tetragonal ordered Zn0.5Hg0.5S (space group P-4m2) / DFT (PBEsol) / V/N: 22.1 Å³ per atom
rocksalt NaBr (space group Fm-3m) / rSCAN / V/N: 26.3 Å³ per atom; vs expt.: volume = 26.65 Å³/atom (305 K, diffraction)